crystal  space group  case  theory  remark  result  experiment
ZrSr6O8  #225  -  PBEsol  -  static relative permittivity 14.8  -
Cu2Rh4B3  #38  -  r2SCAN  -  avg. Im ε_inter for λ from 800 to 2500 nm 28  -
Pd8Ge2Te  C2/m  -  r2SCAN  -  Te 5s orbital occupancy per atom 1.7; occupied Te 5s band center relative to the Fermi level -12.64 eV; Te 5p orbital occupancy per atom 4.0; occupied Te 5p band center relative to the Fermi level -4.93 eV  -
La3AsPO  #11  -  r2SCAN+rVV10  -  B 61.1 GPa  -
W3Nb2Ta3  #71  -  r2SCAN  -  mean atomic volume 17.1 A^3/atom  -
Nb3O5  Cc  -  r2SCAN  -  C11 215 GPa; C12 120 GPa; C13 130 GPa; C22 267 GPa; C23 115 GPa; C33 301 GPa  -
Rb3AuSi4  Pmmn  at 300 K  r2SCAN  -  cubic force at classical thermal amplitudes (% of harmonic) 22; percent of heat-carrying phonon scattering due to four-phonon processes 16; percentage contribution of tunneling to thermal conductivity 12  -
Ga4PtRu2  #139  -  r2SCAN  -  plasma energy ħω_p 4.22 eV; root mean square (RMS) electron velocity on the Fermi surface 4.80 ×10⁵ m/s; ρ0λ product 15.5 ×10⁻¹⁶ Ω m²; ħω_p,min 4.18 eV; largest intraband plasma frequency 4.24 eV; resistivity × MFP along the best axis 14.7 ×10⁻¹⁶ Ω m²  -
NiSbBO5  C2/c  -  HSE06  -  magnitude of the largest Ni magnetic moment within atomic spheres 1.70 Bohr magnetons  -
V3KO7  #12  -  r2SCAN+U  -  theoretical energy gap 0.96 eV  -
BaF2(110) [Fm-3m] grown on ZrO2(100) [P42/nmc], coincidence cell 2  -  -  r2SCAN+rVV10  -  work of separation W_sep 0.980 J/m2; shortest interatomic distance across the interface 2.07 angstrom; interface dipole potential -1.07 eV  -
CoMnSi4  #64  -  r2SCAN  -  modulus of rigidity (G) 139 GPa; elastic modulus (E) 335 GPa  -
RuSi2  #140  -  OFR2  -  DOS near EF (about ±0.2 eV) 0.427 states/eV per atom  -
andalusite (Al2SiO5)  -  iron incorporated on the aluminum sublattice (5-fold site), substituted fraction x = 1/16  PBEsol  doubtful  theoretical widest gap in the density of states around EF 1.140 eV  undoped Al2SiO5 (andalusite, Pnnm): band gap 9.2 eV (300 K, normal-incidence specular reflectance)
DyCl3(010) [Cmcm] on a Ca5P3O12F(10-11) [P63/m] substrate  -  -  r2SCAN+rVV10 with HSE06 band edges  4f levels left out  hole barrier from the film into the substrate -0.89 eV; electron barrier from the substrate into the film -3.65 eV  -
Ru2La2GeSi  #99  -  r2SCAN  -  C11 178 GPa; C12 73.0 GPa; C13 37.6 GPa; C33 72.8 GPa; C44 20.3 GPa; C66 94.6 GPa  -
Fe3Co4Ni5  Pmm2  +1.5% biaxial strain in the (001) plane  PBEsol  -  maximum first-shell bond length around iron 2.501 angstrom; lattice strain Δd/d0 of the (001) planes -1.799 %  -
inverse Heusler RhFe2Si  -  -  r2SCAN  -  theoretical energy gap 0.00 eV  -
Ni5HfAs  #123  -  r2SCAN  -  Hf 5d orbital occupancy per atom 3.2; occupied Hf 5d band center relative to the Fermi level -3.41 eV; Ni 3d orbital occupancy per atom 8.9; occupied Ni 3d band center relative to the Fermi level -2.37 eV; As 4s orbital occupancy per atom 1.6; occupied As 4s band center relative to the Fermi level -12.82 eV  -
monoclinic zinc tungstate  -  -  r2SCAN  -  static relative permittivity 17.8  static permittivity 15 (microwave permittivity)
BaLiAs  #187  electrons  r2SCAN+SOC  The undoped crystal's own electrons and holes change the coefficient by 10 μV/K or more up to 10¹⁸ per cm³ at 900 K, and the second set's often at heavier doping and lower temperature too. Those values hang on the gap, and on giving electrons and holes the same relaxation time. r2SCAN usually makes a gap too narrow. HSE06 gives these bands a gap of 1.20 eV  absolute Seebeck coefficient S(T = 600 K) at doping level N = 1e+18 cm⁻³ -474 μV/K; absolute Seebeck coefficient S(T = 600 K) at doping level N = 1e+19 cm⁻³ -287 μV/K; absolute Seebeck coefficient S(T = 600 K) at doping level N = 1e+20 cm⁻³ -169 μV/K; absolute Seebeck coefficient S(T = 600 K) at doping level N = 1e+21 cm⁻³ -146 μV/K  -
AlFe2Sc2  #71  -  r2SCAN  metallic, and in good metals electrons carry most of the heat  bulk/shear modulus ratio 2.14; speed of sound (longitudinal) 5.52 km/s; shear-wave speed cs 2.96 km/s; average sound velocity 3.31 km/s; Debye characteristic temperature 383 K; κ_min 0.97 W/mK  -
AgNa2SbCl6  #146  -  HSE06  -  theoretical energy gap 3.38 eV  -
Ge0.733Hg0.267Te  R3m  random alloy  r2SCAN+rVV10  -  average first-neighbour Ge–Te interatomic distance 3.00 angstrom; average first-neighbour Hg–Te interatomic distance 3.08 angstrom  -
Na2CoCl2F2  C2/m  -  HSE06  -  magnitude of the largest Co magnetic moment within atomic spheres 2.57 Bohr magnetons  -
Mo3WTe2S6  #187  -  r2SCAN+rVV10  -  phonon free energy Fph(50 K) 47 meV per atom; phonon free energy Fph(100 K) 45 meV per atom; phonon free energy Fph(200 K) 32 meV per atom; phonon free energy Fph(298 K) 11 meV per atom; phonon free energy Fph(600 K) -95 meV per atom; phonon free energy Fph(1000 K) -293 meV per atom  -
LiSi2N3  #36  -  r2SCAN  -  average net Bader charge per Li atom 0.89 e; average net Bader charge per Si atom 3.19 e; average net Bader charge per N atom -2.42 e  -
Mg4ZnTi15N20  P4/m  -  r2SCAN  -  net magnetization 0.00 Bohr magnetons per atom  -
BiInO3(010) [Pna21] on a Ba2BiSbO6(11-20) [R-3] substrate  -  -  r2SCAN+rVV10 with HSE06 band edges  -  hole barrier from the film into the substrate -0.764 eV; electron barrier from the substrate into the film 0.373 eV  -
SrScCu10  Pmmm  -  r2SCAN  -  ε2 at 3 eV excluding the intraband (Drude) term 9.3; ε2 at 5 eV excluding the intraband (Drude) term 5.6  -
La2GeI2  #166  boron incorporated on the germanium sublattice  DD-RSH-CAM  -  transition level ε(1-/0) measured from the VBM 0.65 eV; transition level ε(1-/0) measured down from the CBM 0.02 eV  -
Sc5Ir6Zn  Immm  -  r2SCAN  -  compression modulus 184 GPa  -